DFT results

r2SCAN meta-GGA gives epsilon-TaN [P-62m, no. 189] (at 6 GPa) a phonon-limited basal-plane resistivity at 300 K of 10.47 micro-ohm cm, a phonon contribution to the c-axis resistivity at 300 K of 10.84 micro-ohm cm, an electron-phonon mass enhancement parameter λ of 0.112 and an electron mean free path λ (300 K) of 35.85 nm. When TaN (ε, P-62m) at ambient pressure is measured, the resistivity is 128 μΩ cm. r2SCAN meta-GGA gives kotulskite (PdTe) [P63/mmc] a phonon-limited basal-plane resistivity at 300 K of 32.48 micro-ohm cm, a phonon contribution to the c-axis resistivity at 300 K of 21.09 micro-ohm cm and an electron mean free path λ (300 K) of 4.834 nm. As measured, it has a resistivity of 61.7 μΩ cm (NiAs-type hexagonal, single crystal, 300 K, four-probe resistivity). DFT (PBEsol) predicts that delta-Al3Ni2 [P-3m1, no. 164] (+3% uniaxial strain along [0001], other dimensions held) has a phonon-limited basal-plane resistivity at 300 K of 5.004 micro-ohm cm, a phonon contribution to the c-axis resistivity at 300 K of 7.385 micro-ohm cm, an electron-phonon mass enhancement parameter λ of 0.143 and an electron mean free path λ (300 K) of 27.11 nm. DFT (PBEsol) predicts that ZrCu [P4/nmm, no. 129] has a phonon-limited basal-plane resistivity at 300 K of 15.63 micro-ohm cm, a phonon contribution to the c-axis resistivity at 300 K of 19.87 micro-ohm cm, an electron-phonon mass enhancement parameter λ of 0.377 and an electron mean free path λ (300 K) of 6.750 nm. When ZrCu (amorphous) is measured, the resistivity is 178 μΩ cm (metallic glass). r2SCAN meta-GGA predicts that L11 PtCu [R-3m, no. 166] has a phonon-limited basal-plane resistivity at 300 K of 2.849 micro-ohm cm, a phonon contribution to the c-axis resistivity at 300 K of 5.014 micro-ohm cm, an electron-phonon mass enhancement parameter λ of 0.156 and an electron mean free path λ (300 K) of 28.01 nm. DFT (PBEsol) predicts that YAl2Si2 [P-3m1, no. 164] has a phonon-limited basal-plane resistivity at 300 K of 10.09 micro-ohm cm, a phonon contribution to the c-axis resistivity at 300 K of 95.32 micro-ohm cm and an electron-phonon mass enhancement parameter λ of 0.257. DFT (PBEsol) predicts that Al2CGe [P63/mmc, no. 194] (remark: doubtful) has a phonon-limited basal-plane resistivity at 300 K of 22.94 micro-ohm cm, a phonon contribution to the c-axis resistivity at 300 K of 1168 micro-ohm cm, an electron-phonon mass enhancement parameter λ of 1.565 and an electron mean free path λ (300 K) of 5.235 nm. r2SCAN meta-GGA predicts that Ta [Im-3m, no. 229] (-0.5% biaxial strain in the (001) plane) has a phonon-limited basal-plane resistivity at 300 K of 14.09 micro-ohm cm, a phonon contribution to the c-axis resistivity at 300 K of 14.37 micro-ohm cm, an electron-phonon mass enhancement parameter λ of 1.019 and an electron mean free path λ (300 K) of 3.389 nm. As measured, unstrained Ta (Im-3m) has a resistivity of 12.3 μΩ cm (293 K), a resistivity of 13.5 μΩ cm (bulk) and an electron–phonon coupling constant of 0.65. DFT (PBEsol) gives Ti2CGe MAX phase [P63/mmc, no. 194] (+3% biaxial strain in the (0001) plane, other dimensions held) a phonon-limited basal-plane resistivity at 300 K of 17.84 micro-ohm cm, a phonon contribution to the c-axis resistivity at 300 K of 28.16 micro-ohm cm, an electron-phonon mass enhancement parameter λ of 0.373 and an electron mean free path λ (300 K) of 6.943 nm. Experiment gives unstrained Ti2CGe (211 MAX phase, P63/mmc) a resistivity of 30 μΩ cm (300 K). DFT (PBEsol) predicts that β-MoB2 [R-3m, no. 166] (+0.5% biaxial strain in the (0001) plane) has a phonon-limited basal-plane resistivity at 300 K of 12.91 micro-ohm cm, a phonon contribution to the c-axis resistivity at 300 K of 6.279 micro-ohm cm, an electron-phonon mass enhancement parameter λ of 0.376 and an electron mean free path λ (300 K) of 9.880 nm. Measurements on unstrained MoB2 (hexagonal, P6/mmm) find a resistivity of 45 μΩ cm. Measurements on unstrained MoB2 (phase not stated) find a resistivity of 45 μΩ cm (293 K). r2SCAN meta-GGA gives rutile-type RuO2 a phonon-limited basal-plane resistivity at 300 K of 31.01 micro-ohm cm, a phonon contribution to the c-axis resistivity at 300 K of 36.68 micro-ohm cm, an electron-phonon mass enhancement parameter λ of 0.654 and an electron mean free path λ (300 K) of 5.514 nm. Measurements on it find a resistivity of 35 μΩ cm (rutile, 300 K) and a resistivity of 36 μΩ cm (along c, 295 K, AC four-probe). DFT (PBEsol) predicts that hcp Mg (+3% biaxial strain in the (0001) plane) has a phonon-limited basal-plane resistivity at 300 K of 4.537 micro-ohm cm, a phonon contribution to the c-axis resistivity at 300 K of 4.340 micro-ohm cm, an electron-phonon mass enhancement parameter λ of 0.274 and an electron mean free path λ (300 K) of 22.95 nm. In experiments on unstrained Mg (P63/mmc), the resistivity is 4.55 μΩ cm (single crystal, in the basal plane, 298 K) and the electron–phonon coupling constant is 0.35 (recommended thermodynamic lambda). In experiments on unstrained Mg (hcp, P63/mmc), the resistivity is 3.9 μΩ cm (along c, 293 K). DFT (PBEsol) predicts that RuNi [P4/mmm] has a phonon-limited basal-plane resistivity at 300 K of 10.53 micro-ohm cm, a phonon contribution to the c-axis resistivity at 300 K of 11.53 micro-ohm cm, an electron-phonon mass enhancement parameter λ of 0.506 and an electron mean free path λ (300 K) of 4.486 nm. r2SCAN meta-GGA predicts that TaHf2N3 [P-6m2] has a phonon-limited basal-plane resistivity at 300 K of 46.16 micro-ohm cm, a phonon contribution to the c-axis resistivity at 300 K of 88.49 micro-ohm cm, an electron-phonon mass enhancement parameter λ of 0.898 and an electron mean free path λ (300 K) of 2.277 nm. DFT (PBEsol) gives epsilon-HfH2 (-1.6% biaxial strain in the (001) plane) a phonon-limited basal-plane resistivity at 300 K of 16.37 micro-ohm cm, a phonon contribution to the c-axis resistivity at 300 K of 15.59 micro-ohm cm, an electron-phonon mass enhancement parameter λ of 0.257 and an electron mean free path λ (300 K) of 12.23 nm. r2SCAN meta-GGA gives δ′-NbN [P63/mmc, no. 194] (+2% biaxial strain in the (0001) plane, other dimensions held) a phonon-limited basal-plane resistivity at 300 K of 22.33 micro-ohm cm, a phonon contribution to the c-axis resistivity at 300 K of 17.59 micro-ohm cm, an electron-phonon mass enhancement parameter λ of 0.210 and an electron mean free path λ (300 K) of 13.02 nm. In experiments on unstrained NbN (fcc, Fm-3m), the resistivity is 78 μΩ cm. In experiments on unstrained NbN (phase not stated), the resistivity is 78 μΩ cm and the electron–phonon coupling constant is 0.95 (femtosecond pump-probe reflectivity).